Calculated properties

Q: What does MACE-MPA-0 (machine-learned potential) give for LaPtAsO [P4/nmm, tetragonal]?
A: The ΔHf is -1.9 eV/atom.

Task: estimate the r2SCAN+SOC result for holes in potassium palladium(II) chloride [P4/mmm, tetragonal].
Answer: Seebeck coefficient at 900 K and a carrier concentration of 1e+18 cm⁻³ 796 uV/K, Seebeck coefficient at 900 K and a carrier concentration of 1e+19 cm⁻³ 605 uV/K, Seebeck coefficient at 900 K and a carrier concentration of 1e+20 cm⁻³ 406 uV/K and Seebeck coefficient at 900 K and a carrier concentration of 1e+21 cm⁻³ 206 uV/K

Task: estimate the r2SCAN+rVV10 result for Rb2TeS2 [Cmc2_1, orthorhombic].
Answer: Te-site Vzz -98.0 ×10²¹ V/m², tellurium electric field gradient (EFG) asymmetry parameter 0.28, S-site Vzz 21.0 ×10²¹ V/m², sulfur electric field gradient (EFG) asymmetry parameter 0.04, size of the S NMR quadrupolar coupling CQ 35.3 MHz and highest S NQR frequency 17.6 MHz

Task: estimate the HSE06 result for MoAg3 [Pmmm, orthorhombic].
Answer: atomic volume 17 Å³/atom

Task: estimate the r2SCAN+rVV10 result for Mg3Nb6O11 (0001) [P-3m1, trigonal].
Answer: surface energy 1.8 J m⁻²

Q: What does SG4 give for zinc-blende mercury(II) selenide [F-43m, cubic]?
A: The G_VRH is 14.14 GPa, the VRH-averaged elastic modulus E is 38.82 GPa, the elastic stiffness coefficient c11 is 60.50 GPa, the elastic stiffness coefficient c12 is 45.77 GPa, the elastic stiffness coefficient c44 is 21.85 GPa and the νH is 0.372.
When it is measured, the shear modulus is 14.8 GPa (isotropic average of measured elastic constants), the C11 is 62.2 GPa (zinc blende, 292 K, ultrasound), the C12 is 44 GPa (300 K), the C44 is 22 GPa (single crystal, 298 K) and the Poisson's ratio is 0.361 (isotropic average of measured elastic constants).

Task: estimate the r2SCAN result for MnCo2Zn [P4/mmm, tetragonal].
Answer: size of the Co NMR quadrupolar coupling CQ 26.1 MHz, highest Co NQR frequency 5.59 MHz, Zn-site Vzz -1.55 ×10²¹ V/m², zinc electric field gradient (EFG) asymmetry parameter 0.00, size of the Zn NMR quadrupolar coupling CQ 4.59 MHz and highest Zn NQR frequency 1.38 MHz

Q: What does HSEsol give for Mg2TaCu3As4 [P-42m, tetragonal]?
A: The total magnetic moment per atom is 0.0 μB/atom.

Task: estimate the r2SCANh result for Ni [Fm-3m].
Answer: Debye temperature 514 K
Experiment gives it a Debye temperature of 375 K (fcc).

Task: estimate the r2SCAN result for Ca2Pd6As [C2/m, monoclinic].
Answer: elastic tensor component C46 -5.0 GPa

Task: estimate the HSE06 result for Al4Pu4O11 [Pm, monoclinic].
Answer: calculated smallest valence-to-conduction band separation at the same k-point 1.25 eV

Task: estimate the r2SCAN+rVV10 result for Rh(001) on V-ended SrVO3(001) (cubic perovskite structure).
Answer: interface spacing 1.95 Å

Q: What does RPBE give for LaRu2ZnP (001) [P4/nmm, tetragonal] (slab: large)?
A: The nitrogen adsorption energy calculated with the RPBE functional is -0.45 eV.

Task: estimate the r2SCAN result for Mg2Hf3Ag2 [Cmmm, orthorhombic].
Answer: Mg-site Vzz -0.42 ×10²¹ V/m², magnesium electric field gradient (EFG) asymmetry parameter 0.77, size of the Mg NMR quadrupolar coupling CQ 2.04 MHz, highest Mg NQR frequency 0.559 MHz, Ag-site Vzz 1.30 ×10²¹ V/m² and silver electric field gradient (EFG) asymmetry parameter 0.64

Q: What does r2SCAN give for Ba3MgRu2O9 [P-3m1, trigonal]?
A: The number of electrons in occupied 5p states per Ba atom is 5.9, the occupied Ba 5p band centre relative to the VBM is -10.78 eV, the number of electrons in occupied 4d states per Ru atom is 5.6, the occupied Ru 4d band centre relative to the VBM is -4.21 eV, the number of electrons in occupied 2p states per O atom is 5.1 and the occupied O 2p band centre relative to the VBM is -2.74 eV.

Q: What does r2SCAN shifted to the HSE06 gap give for Na2LaReN4 [Pmn2_1, orthorhombic]?
A: The photon energy at which the direct absorption coefficient reaches 1 μm⁻¹ is 3.62 eV, the calculated E_onset − Eg is 0.06 eV, the photon energy at which the direct absorption coefficient reaches 10 μm⁻¹ is 3.74 eV, the α_dir(589 nm) is 0.00 per μm and the ideal solar cell efficiency η (thickness L = 0.5 μm, direct absorption) is 0.8 %.

Q: What does r2SCAN+rVV10 give for Bi4Se5S [C2/m]?
A: The Bader volume averaged over Bi sites is 23.8 Å³, the Bader volume averaged over Se sites is 35.0 Å³ and the Bader volume averaged over S sites is 26.6 Å³.

Task: estimate the r2SCAN result for LiBaPO4 [P31c].
Answer: Fröhlich α (electrons) 3.60, electron polaron binding energy 171 meV, electron polaron effective mass 1.3 m_e, hole Fröhlich coupling constant 7.58 and average LO phonon energy 45 meV

Task: estimate the r2SCAN result for EuCo8P5 [Pmmn].
Answer: magnetic moment at the Eu site 6.68 Bohr magnetons

Task: estimate the r2SCAN result for SmF3 [Pnma].
Answer: Sm-projected ⟨ωph⟩ 153 cm^-1 and F-projected ⟨ωph⟩ 293 cm^-1

Task: estimate the r2SCAN result for ScHfAl6 [P4/mmm, tetragonal].
Answer: ε″ (interband, 0.5 eV) 53, ε″ (interband, 0.75 eV) 40, ε″ (interband, 1 eV) 22, ε″ (interband, 1.25 eV) 15, ε″ (interband, 1.5 eV) 13 and ε″ (interband, 2 eV) 21

Q: What does r2SCAN give for CuAg4Zn5 [P4/mmm]?
A: The elastic tensor component C11 is 139 GPa, the elastic tensor component C12 is 91.7 GPa, the elastic tensor component C13 is 109 GPa, the elastic tensor component C33 is 112 GPa, the elastic tensor component C44 is 67.4 GPa and the elastic tensor component C66 is 53.5 GPa.

Q: What does r2SCAN give for SrHgCdF6 [P-31c, trigonal]?
A: The Sr-site Vzz is 1.43 ×10²¹ V/m², the strontium electric field gradient (EFG) asymmetry parameter is 0.00, the size of the Sr NMR quadrupolar coupling CQ is 10.5 MHz, the highest Sr NQR frequency is 1.75 MHz, the Cd-site Vzz is 4.33 ×10²¹ V/m² and the cadmium electric field gradient (EFG) asymmetry parameter is 0.00.

Q: What does r2SCAN+rVV10 give for PdSiS3 [C2/m, monoclinic] (temp. 300 K)?
A: The lattice thermal conductivity along the a axis within a single 100 nm grain is 0.83 W/m-K, the lattice thermal conductivity κL of an individual 100 nm crystallite along the b axis is 30 W/m-K and the lattice contribution to the thermal conductivity along c within one grain of size 100 nm is 1.2 W/m-K.